Calculated properties

At the PET-OMat-S+D3(BJ) (machine-learned potential) level, a neutral Cs-site vacancy (VCs) (11-fold site) in Cs2Sb (Pnma, No. 62) (supercell size: 48 atoms, chemical potential limit: Cs-rich) shows an energy of formation of 0.7 eV. According to r2SCAN+rVV10, β-zirconium nitride iodide (temperature: 600 K) has a median phonon MFP for thermal transport of 33 nm, a median vg (heat carriers) of 2.6 km s⁻¹ and a median lifetime of heat-carrying phonons of 10 ps. At the BEEF-vdW level, Al4FeMn4Ni4Ru3 (P-43m, No. 215) shows a density of states within about 0.4 eV of the Fermi energy of 0.672 states/eV per atom, a spin polarization around the Fermi energy of 61.45 % and a largest on-site spin moment of 3.067 μ_B. At the r²SCAN level, AlAuGa (F-43m, No. 216) shows a number of electrons in occupied 3p states per Al atom of 2.0 and an occupied Al 3p band center relative to the Fermi level of -4.14 eV. At the r²SCAN level, Cu5Pd2Rh (I4/mmm, No. 139) shows a Rh local moment of 0.26 μ_B. At the r2SCAN with HSE06 band edges level, F replacing S (FS) in Ga2SSi (I-42d, No. 122) shows a (+1/-1) thermodynamic transition level above the valence band edge of 1.03 eV and a (+1/-1) thermodynamic transition level below the conduction band edge of 1.08 eV. According to GGA-PBEsol, CHf8N (Fm-3m, No. 225) has a compression modulus of 153 GPa. According to WC, B2Cr2Pt (Immm, No. 71) (remark: not the ground state; doubtful) has a density of states within about 0.2 eV of the Fermi energy of 0.749 states/eV per atom. According to r²SCAN, Ba3In2Sn9 (Immm, No. 71) has a density of states at the Fermi energy of 0.37 per eV per atom. At the GGA-PBEsol level, KNa2O4Sb (I-42m, No. 121) (using the RbNa2SbO4 cell parameters) shows a lowest optical-branch frequency at the BZ center (negative for an imaginary mode) of 85.48 cm⁻¹, a mean high-frequency relative permittivity of 2.834, a direction-averaged n(0) of 1.683 and an extraordinary minus ordinary refractive index of 0.015. At the PET-MAD (a learned potential that was trained on r2SCAN), at its own relaxed structure and not DFT's level, Au2Lu (I4/mmm, No. 139) shows a mean atomic volume of 20 A^3/atom. At the r²SCAN level, Fe3Rh4Zn (Pmmm, No. 47) shows a mean atomic volume of 13 A^3/atom. According to r²SCAN, TiTaCrRh (P4mm) has a ⟨q_Bader⟩(Ti) of 1.24 e, a ⟨q_Bader⟩(Ta) of 0.66 e, a ⟨q_Bader⟩(Cr) of -0.51 e and a ⟨q_Bader⟩(Rh) of -1.39 e. According to HSE, BeHg2SeTe2 (Cm, No. 8) has a calculated band gap of 0.6 eV. According to r2SCAN+rVV10, IrRuTe6 (P-1, No. 2) has an electronic density of states N(EF) with SO coupling of 0.48 per eV per atom. According to HSE, Zr replacing Si (ZrSi) in low quartz (silicon dioxide) has a (0/-1) thermodynamic transition level above the valence band edge of 7.50 eV and a (0/-1) thermodynamic transition level below the conduction band edge of 0.28 eV. At the r2SCAN+rVV10 shifted to the HSE06 gap level, OsBr3Cl2 (P-1) shows a n∞ of 2.64, an ion-clamped dielectric constant of 6.98, an index of refraction n for 589 nm light of 3.06, a birefringence Δn at long wavelengths of 0.227, a birefringence (λ = 589 nm) of 0.765 and a threshold energy for direct absorption of 1 per micrometer of 1.57 eV. According to r2SCAN+rVV10, amorphous La2O3-doped SiO2 (3.6 mol% La2O3) (remark: a learned potential made the glass; the cells have voids) has a harmonic cV at 100 K of 0.245 J/(g K), a harmonic cV at 150 K of 0.378 J/(g K), a harmonic cV at 200 K of 0.490 J/(g K), a harmonic cV at 250 K of 0.584 J/(g K), a harmonic cV at 300 K of 0.663 J/(g K) and a harmonic cV at 400 K of 0.784 J/(g K). According to r²SCAN, PdSi3Y3 (C2/m, No. 12) has a ⟨q_Bader⟩(Y) of 1.58 e, a ⟨q_Bader⟩(Pd) of -1.08 e and a ⟨q_Bader⟩(Si) of -1.22 e. At the HSE06+SOC level, the zinc telluride/Hg0.5625Mg0.4375Se heterojunction, pseudomorphic on GaSb(001) shows a CBO (Hg0.5625Mg0.4375Se relative to ZnTe) of -1.533 eV, a VBO (ZnTe relative to Hg0.5625Mg0.4375Se) of 0.707 eV, a calculated energy gap of ZnTe of 1.959 eV and a calculated energy gap of Hg0.5625Mg0.4375Se of 1.133 eV. According to r²SCAN, BeHgS2 (Cm, No. 8) has a NN Be–S separation of 2.08 Å and a NN Hg–S separation of 2.51 Å. At the r²SCAN level, NiPt (C2/m) shows a ΔEf of -0.1 eV atom⁻¹. In experiments on NiPt (P4/mmm), the formation enthalpy is -19 kJ/mol, or -0.096 eV/atom (298 K, calorimetry). At the HSE level, K3TaF8 (potassium octafluorotantalate) (P6_3mc, No. 186) shows a calculated direct gap Eg^dir of 5.89 eV, a calculated band-gap energy (incl. SOC) of 5.83 eV and a calculated Eg^dir (with SOC) of 5.83 eV. At the r²SCAN level, a (11-20)-oriented CaO8Zn7 surface (P3m1, No. 156) (O-terminated, with Zn4O2 beneath, from the bulk band edges) shows a surface ionization potential (IP) of 6.4 eV.